{"compound": "IGZO", "space_group": "R3m, No. 160", "system": "-3% equibiaxial strain in (11-20)", "method": "B1WC", "theoretical lowest direct band-gap energy E_dir [eV]": 2.750, "measured": "unstrained InGaZnO4 (R-3m): band gap = 3.5 eV (single crystal)"}
{"compound": "O4SbSc", "space_group": "C2/m, No. 12", "method": "HSE06", "theoretical lowest direct band-gap energy E_dir [eV]": 5.263}
{"compound": "ordered Sr0.75Ca0.25Br2", "space_group": "I4/mmm, No. 139", "system": "+3% strain along the [001] axis, no transverse cell relaxation", "method": "r2SCAN+rVV10", "theoretical lowest direct band-gap energy E_dir [eV]": 4.562}
{"compound": "molybdic oxide-II", "space_group": "P2_1/m, No. 11", "system": "uniaxial strain ∥ [001]: +0.75%", "method": "HSE06", "theoretical lowest direct band-gap energy E_dir [eV]": 4.240, "measured": "MoO3 (orthorhombic alpha-MoO3, Pnma): smallest direct gap = 3.2 eV (nanostructure, diffuse reflectance spectroscopy)"}
{"compound": "BiCd2O6P", "space_group": "Cmc2_1, No. 36", "method": "HSE06", "theoretical lowest direct band-gap energy E_dir [eV]": 3.946}
{"compound": "scrutinyite-type stannic oxide", "system": "+2.4% equibiaxial strain in (001)", "method": "LAK", "theoretical lowest direct band-gap energy E_dir [eV]": 2.176, "measured": "SnO2 (Pbcn): band gap = 3.74 eV (film, optical transmission)"}
{"compound": "ordered Mg0.25Zn0.75S0.5Te0.5", "space_group": "R3m, No. 160", "method": "optB86b-vdW", "theoretical lowest direct band-gap energy E_dir [eV]": 0.429}
{"compound": "C2SiTi", "space_group": "P-4m2, No. 115", "system": "uniaxial strain ∥ [001]: +2%", "method": "HSE06", "theoretical lowest direct band-gap energy E_dir [eV]": 0.929}
{"compound": "hexagonal Ge2Bi2Te5", "space_group": "P-3m1", "system": "-0.8% biaxial strain in the (0001) plane", "method": "GW (G0W0 from PBEsol)", "theoretical lowest direct band-gap energy E_dir [eV]": 0.926}
{"compound": "stannite CdCu2GeTe4", "system": "at p = 1 GPa", "method": "r2SCAN", "theoretical lowest direct band-gap energy E_dir [eV]": 0.223}
{"compound": "Mg3ZnSi2O8", "space_group": "P-3m1", "method": "SCAN+rVV10", "theoretical lowest direct band-gap energy E_dir [eV]": 4.819}
{"compound": "In4P4SZn", "space_group": "R3m, No. 160", "system": "(11-20) slab, film 6.2 angstroms in thickness", "method": "HSE12s", "theoretical lowest direct band-gap energy E_dir [eV]": 1.299}